At the MACE-MPA-0 (machine-learned potential) level, Sc6InGaAl4N12 (space group Cm) shows a volume of 13 Å³/atom. At the DFT (PBEsol) level, RbFeO3 (space group No. 166) shows an elastic Debye temperature of 388.7 K. According to r2SCAN+rVV10, C12H12N2O7 (space group No. 18) has an electron density of states mass of 3.0 m_e, an effective density of conduction states at 300 K of 1.3e+20 per cm³, a distance to the next conduction band of 0.00 eV, a hole mass of 3.3 m_e, a hole density of states mass of 4.4 m_e and an effective density of valence states at 300 K of 2.3e+20 per cm³. According to hybrid DFT (HSE06), Cs2BaCdCl6 (space group No. 225) has a calculated least direct gap of 5.95 eV and a calculated band gap with spin-orbit coupling of 5.74 eV. At the DFT (r2SCAN) level, low-temperature monoclinic BaBiO3 (010) (space group No. 14) shows a surface energy of 0.7 J/m2. At the r2SCAN with HSE06 band edges level, a missing W atom in orthorhombic Zr2WO4(PO4)2 shows a unpaired electrons (charge +1) of 1, a unpaired electrons (charge 0) of 0.00, a unpaired electrons (charge -1) of 1, a unpaired electrons (charge -2) of 0.00 and a unpaired electrons (charge -3) of 1. According to DFT (r2SCAN), CaRu4B4 (space group P42/nmc) has an electrons per atom (filled shells, Ru 4d) of 7.3, a band centre from the Fermi level (filled shells, Ru 4d) of -2.82 eV, an electrons per atom (filled shells, B 2p) of 2.4 and a band centre from the Fermi level (filled shells, B 2p) of -4.11 eV. At the r2SCAN+U+rVV10 level, KCaCrCl6 (space group No. 163) shows an effective density of valence states at 300 K of 6.8e+20 per cm³, a distance to the next valence band of its spin of 0.00 eV and a distance to the valence top of the other spin of 0.27 eV. At the r2SCAN with HSE06 band edges level, a Te self-interstitial in Y2O2Te (space group No. 139) (under the most favorable growth conditions for the defect) (remark: further charges may be stable) shows a formation energy with Fermi level in mid gap of 1.91 eV. According to DFT (r2SCAN), LiPdBi (110) (space group No. 107) has a surface energy of 0.4 J/m2. At the r2SCAN+rVV10 level, LiTl(110)/PbS(110) shows a shortest distance across of 2.39 Å and an interface dipole of -0.101 eV. At the DFT (r2SCAN) level, Ba2La2NbAs5 (space group No. 26) shows a formation energy of -1.4 eV/atom. According to HISS, HfNbS4 (space group P-3m1) (+0.8% uniaxial strain along [1-100]) has a density of states within about 0.4 eV of the Fermi level of 0.279 states/eV per atom. According to hybrid DFT (HSE06), NaInGeO4 (space group No. 62) (carriers: electrons) has a least vertical distance from the electrons' band to the next, near its edge, in HSE06 of 1.82 eV and a least vertical distance from the electrons' band to the next, near its edge, in HSE06, up to 5 eV of 1.82 eV. According to DFT (LDA), CuGa2AsTe2 (space group I-4m2) has a lowest optical phonon at the zone centre (negative if imaginary) of 52.49 cm⁻¹. According to r2SCAN+rVV10, La4As3Te (space group No. 47) has a states at Fermi level with spin-orbit coupling of 0.28 per eV per atom. At the PET-OMAD-S (machine-learned potential) level, Ta2NbW2Al4 (space group C2/m) shows a volume of 16 Å³/atom. At the r2SCAN+rVV10 level, Pu4PI5 (space group C2/m) shows a volume of 35 Å³/atom. At the r2SCAN+U level, AcMoO3 (space group No. 74) shows a mean Bader basin volume (Ac) of 20.9 Å³, a mean Bader basin volume (Mo) of 11.8 Å³ and a mean Bader basin volume (O) of 12.5 Å³. According to DFT (r2SCAN), ThRhP (space group No. 216) has a volume of 22 Å³/atom. At the hybrid DFT (HSE06) level, Ge2Bi2S5 (space group P-3m1) shows a calculated smallest direct gap of 1.024 eV and a hole mass (harmonic mean over directions) of 0.372 m_e. At the DFT (PBEsol) level, Mn3Co2PtIr2 (space group No. 42) (at the lattice parameters of Mn3Co2PtNi2) shows a net magnetic moment of 0.0 μB/atom. According to DFT (r2SCAN), CoIr2Ge4 (space group No. 12) has a states at the Fermi level per eV per atom of its element (Co 3d) of 0.64, a states at the Fermi level per eV per atom of its element (Ir 5d) of 0.52, a states at the Fermi level per eV per atom of its element (Ge 4s) of 0.037 and a states at the Fermi level per eV per atom of its element (Ge 4p) of 0.30. According to DFT (r2SCAN), Pu2O2Cl (space group P-3m1) has a net magnetic moment of 0.0 μB/atom. At the r2SCAN+rVV10 level, P2O3F4 (space group No. 54) shows an electron density of states mass of 0.62 m_e, an effective density of conduction states at 300 K of 1.2e+19 per cm³, a distance to the next conduction band of 0.78 eV, a hole mass of 5.6 m_e, a hole density of states mass of 7.8 m_e and an effective density of valence states at 300 K of 5.5e+20 per cm³. According to EAM (force field), AuAg5 (space group No. 6) has a volume of 17 Å³/atom. At the DFT (r2SCAN) level, Y2MgPt4Ge3 (space group No. 115) shows a permittivity at 633 nm (ε1) of -0.27 and a permittivity at 633 nm (ε2) of 10. According to r2SCAN+rVV10, a self-trapped electron in C15H13ClN2O2S (space group P-1) (remark: the carrier may be free) has a trapping energy of 0.11 eV, a level below conduction band of 0.37 eV and a distortion energy of 0.26 eV. At the DFT (r2SCAN) level, the 119Sn Mössbauer spectrum of La2Fe3Sn5 (space group No. 12) shows a mean isomer shift against CaSnO3 or SnO2 of 1.92 mm/s. According to DFT (r2SCAN), Co2Ni5Ir (space group No. 71) has a mean Bader charge (Co) of 0.22 e, a mean Bader charge (Ni) of 0.02 e and a mean Bader charge (Ir) of -0.52 e. At the DFT (r2SCAN) level, AsSO5 (space group P-1) shows an electrons per atom (filled shells, As 4s) of 1.2, a band centre from the valence band top (filled shells, As 4s) of -8.60 eV, an electrons per atom (filled shells, As 4p) of 1.3, a band centre from the valence band top (filled shells, As 4p) of -6.99 eV, an electrons per atom (filled shells, S 3p) of 1.2 and a band centre from the valence band top (filled shells, S 3p) of -7.46 eV. When unstrained BeO (P63mc) is measured, the volume is 6.90 Å³/atom (diffraction). According to DFT (PBEsol), zinc-blende BeO ((001) biaxial strain, ε = +3%) has a volume of 7 Å³/atom.